* ordered Sc0.5Al0.5N (#115): PBEsol (remark: without LO-TO splitting) highest phonon wavenumber at q = 0 (without LO–TO splitting) 653 cm-1
* Rb2Se (Pnma): r2SCAN+rVV10 crystal density 3.67 g cm⁻³, cohesive energy 2.72 eV/atom; vs expt.: Rb2Se (Fm-3m): cohesive energy 2.78 eV per atom (heats of formation); Rb2Se (cubic, Fm-3m): density 3.22 g/cm³ (298 K)
* AlPb3 (Pm-3m): PBE cell volume per atom 29 A^3/atom
* B1 MgS, +2% biaxial strain in the (001) plane: PBEsol lowest ω_opt(Γ) (< 0 if imaginary) 197.9 cm-1, directionally averaged lattice thermal conductivity κL at 300 K 12.60 W/m-K, κph(300 K) perpendicular to the c axis 10.88 W/m-K, κL along the c axis at 300 K 16.06 W/m-K, average κL at 300 K (isotopically pure) 13.07 W/m-K
* EuFe2Ge2 (I4/mmm): r2SCAN site magnetic moment (max.) 6.69 μ_B, net magnetization 0.17 T, magnitude of the spin polarisation of the Fermi-level density of states 50 %, energy by which FM order is favored over the best competing order -4.5 meV per magnetic atom
* Ni3CdZn2 (#123), compare: mixture: PBE volume per atom (PBE) 13.12 A^3/atom, GGA-PBE formation energy E_form -0.147 eV/atom
* ThPt2 (#139): linear response in PBEsol EPC constant λ 0.14
* SrPd9P3Te2 (#194): r2SCAN heat of formation -0.6 eV/atom
* Li5O2(OH) (P21): r2SCAN magnetization M 0.0 μ_B/atom
* Nb6O12I7 (#12): r2SCAN+rVV10 bulk modulus B0 22 GPa
* Fe2MnPtB4 (#6): SCAN calculated bandgap 0.0 eV
* PbICl (#62): DD-RSH-CAM with spin-orbit coupling calculated bandgap 3.2 eV
* LuSc(BO3)2 (#13): r2SCAN calculated bandgap 4.7 eV
* Na6S5O (P31m), +2.4% biaxial strain in the (0001) plane: PET-OMAD-S (machine-learned potential) strain energy 4.592 meV per atom, mean in-plane stress σ∥ (positive = tensile) 1.439 GPa
* V2Mn4BeB2 (#140): r2SCAN cell volume per atom 10 A^3/atom
* MnPt5P (#123): r2SCAN magnetization M 0.7 μ_B/atom; vs expt.: saturation moment per atom 0.6414 μB (layered tetragonal, single crystal, in a saturating field, 2 K, magnetisation)